DFT results

At the HSE level, Ca2 Ir1 O4 (Cmmm) shows a sizes of the largest moments within atomic spheres (Ir) of 0.53 μB.

At the r2SCAN+rVV10 level, the ordered Mg0.2Cd0.8Te(0 0 1) surface (I-4m2) (terminated by a half-occupied layer of Cd over Te and Mg, from the bulk band edges) shows a surface ionization energy of 5.53 eV.

According to GGA-PBEsol, CuAl2-type Ta2Ni (I4/mcm) has a volume of 15.2 Å³ per atom. As measured, Ta2Ni (I4/mcm) has a volume of 15.69 Å³/atom (diffraction).

According to GGA-PBEsol, the Ag1 Cu1 In1 Sc1(1 1 0) surface (F-43m) (6.9 Å thick layer) has a work function of 4.22 eV.

According to HSE, Ba2AgAuSb2 (Pc) (+0.5% uniaxial strain along [100]) has a computed smallest direct gap of 0.476 eV.

According to r²SCAN, CsCaSbCl6 (P312) has a computed band gap of 3.88 eV.

At the r²SCAN level, Ni3Au2Al2 (R-3m) shows an interband ε2 (3 eV) of 11 and an interband ε2 (5 eV) of 6.6.

At the r²SCAN level, ordered Hf1.5Zr0.5Mn (P4/mmm) shows a largest spin moment within a sphere of 3.55 μB.

At the HSE level, B1 Ir1 Ni2 Zn1 (P4/mmm) shows an elastic constant C33 of 528.4 GPa, an elastic constant C44 of 77.07 GPa, a Poisson's ratio (Hill average) of 0.313, a longitudinal speed of sound in a polycrystal of 5.433 km/s, a transverse speed of sound in a polycrystal of 2.837 km/s and an elastic Debye temperature of 416.8 K.

According to r²SCAN, the (101) surface of Gd5Te7 (C2/m) has a work function of 4.13 eV.

According to r²SCAN, alpha-thorium dicarbide (C2/c) has a highest mode slope of 2.9 cm-1/GPa, a highest mode Gruneisen parameter of 0.23, a least Gruneisen parameter of modes from 50 cm-1 of 0.23 and a bulk modulus of 122 GPa.

According to r²SCAN, Fe2 Hf3 Zn3 (P-62m) has a unscreened plasma energy of free electrons of 3.48 eV, a least unscreened plasma energy over polarisations of 2.01 eV, a lowest plasmon of 16.14 eV, a plasmonic quality −ε1/ε2 at 633 nm of 0.21, a sunlight absorbed by an opaque piece of 39 % and a daylight through a 10 nm film of 23 %.

At the r2SCAN+U level, Au2 Eu1 (Imma) shows a mean field temperature of 31 K, a Curie Weiss temperature of 31 K and a magnon bandwidth of 4.7 meV.

At the r²SCAN level, La2SiO5 (lanthanum oxyorthosilicate) (P21/c) shows an electrons per atom (filled shells, O 2p) of 4.9 and a band centre from the valence band top (filled shells, O 2p) of -1.77 eV.

According to r²SCAN, Ga2 Ir1 O5 (P21/c) (remark: the magnetic order is undecided) has a net magnetic moment of 0.03 μB per atom.

According to r²SCAN, Hf4Fe3Pd (Pmmm) has a volume of 16.4 Å³ per atom.